Computed values

C₁₄H₁₅NO₂ in P2₁ / r2SCAN+rVV10 / electric field gradient Vzz at N: -7.18 ×10²¹ V/m² / N quadrupolar asymmetry parameter ηQ: 0.08 / absolute value of eQV_zz/h at the nitrogen nucleus: 3.55 MHz / frequency of the uppermost N NQR line: 2.74 MHz
Zn₂(TeO₃)F₂ in Pnma / r²SCAN / square root of the per-axis mean-square displacement (MSD) of Zn at 0 K: 0.042 Å / square root of the per-axis mean-square displacement (MSD) of Te at 0 K: 0.033 Å / square root of the per-axis mean-square displacement (MSD) of O at 0 K: 0.059 Å / square root of the per-axis mean-square displacement (MSD) of F at 0 K: 0.064 Å
MgCdZn2Te4 in I-42m, electrons / HSE06 + SOC / S (900 K, doping 1e+18 cm⁻³): -400 μV/K / S (900 K, doping 1e+19 cm⁻³): -217 μV/K / S (900 K, doping 1e+20 cm⁻³): -118 μV/K
FeCoGa₂ in P4/mmm / r²SCAN / DOS at the Fermi level: 0.23 per eV per atom
RhVTe₄ in Cm / r2SCAN+rVV10 / K0: 41 GPa
Zr₄Ir in P-42₁c / r²SCAN / net spin moment: 0.00 μ_B/atom
BaCaMg₂Ge₂ in P-3m1 / r²SCAN / K0: 42 GPa
inverse spinel FeGa₂O₄ in Imma, start: HSE06 / G0W0 from HSE06 / G₀W₀(HSE06) fundamental gap: 1.80 eV / smallest direct QP gap between same-spin bands from one-shot GW on HSE06: 1.80 eV / spin splitting of the conduction band edge (HSE06+G0W0): 0.00 eV / valence band edge spin splitting (HSE06+G0W0): 0.00 eV
MoPt₆Zn in P4/mmm / r²SCAN / mean imaginary part of the interband dielectric function from 800 to 2500 nm: 60
Mg₂HgZn₂S₅ in I-4m2 / HSE06 (remark: doubtful: it includes the strain energy of another functional's geometry) / enthalpy of formation: -1.03 eV per atom
BiSCl in Pnma / r2SCAN + SOC / r²SCAN energy gap with spin-orbit interaction: 1.47 eV; vs measured: band gap = 1.9 eV (powder)
CsRb2PaS4 in C2/m / r2SCAN+rVV10 / absolute value of eQV_zz/h at the rubidium nucleus: 9.04 MHz / frequency of the uppermost Rb NQR line: 4.71 MHz / electric field gradient Vzz at Pa: 31.8 ×10²¹ V/m² / Pa quadrupolar asymmetry parameter ηQ: 0.65
Ca₂La₂MgTi₃O₁₂ in P1 / r²SCAN / powder SHG coefficient: 3.27 pm/V / max. d_SHG (all polarizations parallel): 6.41 pm/V / Miller δ: 0.048 pm/V
Mg₄CdS₅ in I-4m2, F_S, site 4f at 0 0.5 0.05 / HSE06 / charge-state transition level (+1/-1) referenced to the VBM: 2.64 eV / charge-state transition level (+1/-1) under the CBM: 1.10 eV
Ca2MgTaO6 in P21/c / r²SCAN / cell volume per atom: 12.0 Å3/atom
francisite (BiCu₃O₂(SeO₃)₂Cl) / r2SCAN+rVV10 / modulus of elasticity in shear: 27.7 GPa / Young's modulus (Y): 72.9 GPa / lateral contraction ratio ν: 0.32 / volumetric mass density: 5.50 g cm⁻³ / K: 62.3 GPa / universal anisotropy index A^U: 0.34; vs measured: density = 5.42 g/cm³ (francisite, calculated from X-ray cell)